Calculations on valence-band holes in Ge1 O8 Zr3 (I-42m) with r2SCAN + spin-orbit coupling yield a Seebeck coefficient at 300 K (doping 1e+18 per cm³) of 697 μV/K, a Seebeck coefficient at 300 K (doping 1e+19 per cm³) of 499 μV/K, a Seebeck coefficient at 300 K (doping 1e+20 per cm³) of 308 μV/K and a Seebeck coefficient at 300 K (doping 1e+21 per cm³) of 157 μV/K.
Calculations on Li3 Mg2 O6 Pu1 (C2/m) with r2SCAN+U yield an energy of formation of -2.70 eV/atom.
With LDA, we obtain for Al1 H5 Tl2 (P4/mmm) a lowest optical phonon at the zone centre (negative if imaginary) of -150.2 cm⁻¹.
Calculations on Ga1 In5 Se6 (Cm) (biaxially strained by +2% in the (001) plane) with r2SCAN+D3(BJ) yield a theoretical smallest direct gap of 0.439 eV.
With a photodiode's simulation (drift-diffusion, with HSE06's gap and AMSET on r2SCAN's bands), we obtain for MgO2 (Pa-3) (remark: for evenly absorbed light, since the calculation absorbs none) a photodiode bandwidth of 0.76 GHz and a saturation current density of 166.2 A/cm².
With LDA (VWN), we obtain for PtPdNi3 (C2/m) a density of states within about 0.4 eV of the Fermi level of 1.569 states/eV per atom, a spin polarisation near the Fermi level of -49.98 % and a largest spin moment on one atom of 0.784 μB.
Calculations on Ga(Cu) in Be1 Cu1 Ga1 Se3 (Cm) (growth conditions giving the lowest defect formation energy) with r2SCAN with HSE06 band edges (remark: further charges may be stable) yield a formation energy with Fermi level in mid gap of 1.94 eV.
Calculations on Al1 B1 Cu2 S4 (I-4) with HSE06 yield an electronic permittivity of 6.10, a refractive index of 2.47, a birefringence of 0.023, a reflectance below the gap of 0.179 and an electronic polarisability of 19.4 Å³ per formula unit.
With HSE06 + spin-orbit coupling, we obtain for the InGaP (In content 75%)–InGaAs (In content 56.25%) heterointerface (substrate: InP(110)) an electron barrier from the first layer into the second of -0.268 eV, a hole barrier from the first layer into the second of -0.386 eV, a theoretical first layer's gap of 1.26 eV and a theoretical second layer's gap of 0.608 eV.
Calculations on Mg1 Nb2 O4 (Pbcm) with HSE06 yield a theoretical band gap of 2.01 eV.
With r2SCAN+rVV10 shifted to the HSE06 gap, we obtain for I1 Mg1 Na1 Te1 (P3m1) a refractive index at long wavelengths of 2.09, an electronic permittivity of 4.39, a refractive index at 589 nm of 2.20, a birefringence at long wavelengths of 0.037, a birefringence at 589 nm of 0.058 and a Abbe number of 14.
With r2SCAN, we obtain for K3 Np1 O8 Si2 (C2/m) a mean electron mass of 22.00 m_e.
With DD-RSH-CAM, we obtain for Mg(Ga) in Al1 Ga1 O3 (R32) (remark: further charges may be stable) a zero phonon line (electron capture at charge 0) of 5.68 eV, a relaxation energy (electron capture at charge 0) of 1.68 eV, a mean phonon energy (electron capture at charge 0) of 66 meV, a lower bound on the Huang Rhys factor (electron capture at charge 0) of 25.3, a classical barrier to nonradiative capture (electron capture at charge 0) of 2.39 eV and an emission peak if radiative (electron capture at charge 0) of 4.01 eV.
Calculations on Cd2 Hg1 O3 (C2/m) with r2SCAN yield a bulk modulus of 73 GPa.
With r2SCAN, we obtain for La5 Mg6 Sc1 (Cmmm) a states at the Fermi level of 1.05 per eV per atom.
Calculations on zinc-blende GaAs (F-43m) (-1% biaxial strain in the (110) plane) with SevenNet-0+D3(BJ) (machine-learned potential) yield an energy relative to the unstrained cell of 1.544 meV/atom and a mean in-plane stress, positive in tension of -1.087 GPa.
With r2SCAN+rVV10 with HSE06 band edges, we obtain for F-43m GaP(110) on F-43m TbNiSb(110) (remark: 4f levels left out) a valence offset (film less substrate) of -0.768 eV and a conduction offset (film less substrate) of 0.997 eV.
Experimentally, Ba5Ta4O15 (P-3m1) has a volume of 14.23 Å³/atom (diffraction). With PBEsol, we obtain for Ba5Ta4O15 (P-3m1) a volume of 14.1 Å³/atom.
Calculations on amorphous SiO2/largely crystalline HfO2 with an oxide layer of 75% Ba and 25% Yb with r2SCAN with HSE06's opening (remark: a learned potential made the glass; 4f levels left out) yield a theoretical slab gap of 4.602 eV.
Calculations on the (110) surface plane of thortveitite-type Sc2Ge2O7 (15.4 Å slab) with r2SCAN yield a surface energy of 1.00 J/m2.
Calculations on electrons as charge carriers in Ir1 Sb1 Se4 (C2/m) with HSE06 + spin-orbit coupling yield a Seebeck coefficient at 300 K (doping 1e+18 per cm³) of -610 μV/K, a Seebeck coefficient at 300 K (doping 1e+19 per cm³) of -416 μV/K, a Seebeck coefficient at 300 K (doping 1e+20 per cm³) of -243 μV/K and a Seebeck coefficient at 300 K (doping 1e+21 per cm³) of -93 μV/K.
With Boltzmann equation in r2SCAN+U, we obtain for As2 Ba1 Mn2 O9 (C2) a share of the lattice thermal conductivity that is tunnelling between modes at 300 K by the Boltzmann equation in r2SCAN+U of 7.19 % and a mean width of the phonons, as a share of their frequency, at 300 K by the Boltzmann equation in r2SCAN+U of 1.95 %.
Calculations on Pt2AlO6 (Pnnm) with r2SCAN yield an elastic constant (C44) of 116 GPa, an elastic constant (C55) of 88.7 GPa and an elastic constant (C66) of 116 GPa.
With Boltzmann equation in r2SCAN+rVV10, we obtain for Al2 Se4 Te1 (I4/m) (temperature: 300) a mean lattice thermal conductivity in r2SCAN with dispersion forces at 300 K of 5 W/(m K), a lattice thermal conductivity in its worst direction at 300 K by the Boltzmann equation in r2SCAN of 4.27 W/(m K), a ratio of the best direction's lattice thermal conductivity to the worst's at 300 K by the Boltzmann equation in r2SCAN of 1.51, a mean width of the phonons, as a share of their frequency, at 300 K by the Boltzmann equation in r2SCAN of 1.14 % and a share of the lattice thermal conductivity that is tunnelling between modes at 300 K by the Boltzmann equation in r2SCAN of 1.64 %.
With HSE06+D3, we obtain for Cd1 Ga1 Hg1 K1 Po4 (I-4) a net moment of 0.00 μB/atom.
Calculations on La3 Sn3 Zn1 (C2/m) with r2SCAN yield an elastic constant (C44) of 50.0 GPa, an elastic constant (C55) of 22.4 GPa, an elastic constant (C66) of 33.4 GPa, an elastic constant (C15) of -3.9 GPa, an elastic constant (C25) of 2.5 GPa and an elastic constant (C35) of 0.6 GPa.
Calculations on Cu2 O5 Ru1 (P4mm) with HSE06 yield a theoretical band gap of 3.17 eV.
Calculations on Hf1 S3 Se7 Zr4 (P3m1) (ε_[11-20] = +2%, uniaxial) with rVV10 yield a lowest optical phonon at the zone centre (negative if imaginary) of 13.27 cm⁻¹.
Calculations on valence-band holes in Br6 Ca1 Rb4 (R-3c) with r2SCAN + spin-orbit coupling (remark: The holes are so heavy that they may hop rather than move in bands, which the calculation assumes) yield a Seebeck coefficient at 600 K (doping 1e+18 per cm³) of 738 μV/K, a Seebeck coefficient at 600 K (doping 1e+19 per cm³) of 540 μV/K, a Seebeck coefficient at 600 K (doping 1e+20 per cm³) of 343 μV/K and a Seebeck coefficient at 600 K (doping 1e+21 per cm³) of 158 μV/K.
With r2SCAN, we obtain for V(Ti)[0] in Hf3 O8 Ti1 (P-1) (titanium chemical potential at its upper limit) a defect formation energy of 13.56 eV.
With r2SCAN, we obtain for As1 O7 P2 (P1) (remark: signs depend on the cell's orientation) a Pockels coefficient (r42) of 2.29 pm/V, a Pockels coefficient (r23) of 2.03 pm/V, a Pockels coefficient (r62) of 1.84 pm/V, a Pockels coefficient (r51) of -1.64 pm/V, a Pockels coefficient (r13) of 1.45 pm/V and a Pockels coefficient (r61) of 1.29 pm/V.
With r2SCAN+rVV10, we obtain for R-3c AlF3(10-14) on Fm-3m Pt(110) (remark: this method missed its lab check) a static permittivity of the film's bulk crystal along the normal of 4.94 and an electronic permittivity of the film's bulk crystal along the normal of 1.98.